MoW3Se7Te [Cm, No. 8]
functional: r²SCAN0
calculated widest gap near the Fermi level: 2.099 eV
calculated gap between filled and empty levels: 2.099 eV

Cd6S3Se2Te [Cm, No. 8]
functional: DFT (PBEsol)
calculated widest gap near the Fermi level: 0.426 eV
calculated gap between filled and empty levels: 0.426 eV

PZT 50/50 [P4mm, No. 99]
functional: DFT (PBEsol)
calculated widest gap near the Fermi level: 1.679 eV
calculated gap between filled and empty levels: 1.679 eV

Zn2SSe [P6_3mc, No. 186]
functional: PBEsol+D3(BJ)
calculated widest gap near the Fermi level: 1.466 eV
calculated gap between filled and empty levels: 1.466 eV

rubidium hexafluoroarsenate [R-3, No. 148]
functional: r2SCAN meta-GGA
calculated widest gap near the Fermi level: 6.651 eV
calculated gap between filled and empty levels: 6.651 eV

aluminum carbide [C2/m, No. 12], Pb incorporated on the Al sublattice (Pb(Al)) (site 1 of 2), under +1.2% of biaxial strain in the (11-20) plane, 1 in 16
functional: AM05
calculated widest gap near the Fermi level: 0.891 eV
calculated gap between filled and empty levels: 0.000 eV
experimental value: undoped Al4C3 (R-3m): band gap 2.3 eV (single crystal, optical absorption)

CuPt-ordered InGaP2 [R3m]
functional: PBE+D4
calculated widest gap near the Fermi level: 0.700 eV
calculated gap between filled and empty levels: 0.700 eV
experimental value: band gap 1.85 eV (CuPt-ordered, 298 K, ordered alloy, smallest gap observed)

digallium pentatelluride [I4/m, No. 87], neutral interstitial H atom (H(i)), 28-atom cell
functional: PBEsol+D3
calculated widest gap near the Fermi level: 0.969 eV
calculated gap between filled and empty levels: 0.000 eV
experimental value: Ga2Te5 (I4/m): smallest direct gap 1.36 eV (film, optical absorption corrected for scattering)

GaInO3 [R32, No. 155], Zn incorporated on the In sublattice (Zn(In)), 25% Zn
functional: DFT-LDA
calculated widest gap near the Fermi level: 1.669 eV
calculated gap between filled and empty levels: 0.000 eV
experimental value: undoped GaInO3 (β-Ga2O3 type, C2/m): band gap 3.3 eV (approximate)

15R-SiC [R3m], neutral Si vacancy (site 2 of 5), 70-atom cell
functional: r2SCAN meta-GGA
calculated widest gap near the Fermi level: 0.785 eV
calculated gap between filled and empty levels: 0.000 eV
experimental value: undoped SiC (15R, R3m): band gap 3.05 eV (indirect, exciton gap)

Ge5SiN8 [Pm], Bi substituting for Ge (site 2 of 5), 1 in 10
functional: HSE06 hybrid DFT
remark: doubtful: a missing or small moment may come from starting with too little spin, or none
calculated widest gap near the Fermi level: 1.553 eV
calculated gap between filled and empty levels: 0.000 eV
net spin moment of the cell: 0.000 μB
largest spin moment on one atom: 0.000 μB

ScGe2SbSe5, Sn incorporated on the Sb sublattice (Sn(Sb)) in a sheet, 1 in 4
functional: BLYP
calculated widest gap near the Fermi level: 0.932 eV
calculated gap between filled and empty levels: 0.000 eV

Cd2TeSe [P-4m2, No. 115], neutral Se monovacancy (V(Se)), 32-atom cell
functional: HSE06@PBE
calculated widest gap near the Fermi level: 1.439 eV
calculated gap between filled and empty levels: 1.439 eV

HgZn5S3Se3 [P3m1], Al substituting for Zn (site 5 of 5), 20% Al
functional: HSE06 hybrid DFT
calculated widest gap near the Fermi level: 1.334 eV
calculated gap between filled and empty levels: 0.000 eV

Zr3Si3N8 [R3, No. 146]
functional: r2SCAN meta-GGA
calculated widest gap near the Fermi level: 2.854 eV
calculated gap between filled and empty levels: 2.854 eV

indium phosphide, neutral P on the In site (P(In)), 32-atom cell
functional: DFT (PBEsol)
calculated widest gap near the Fermi level: 0.395 eV
calculated gap between filled and empty levels: 0.395 eV
experimental value: undoped InP (cubic (-43m), F-43m): band gap 1.35 eV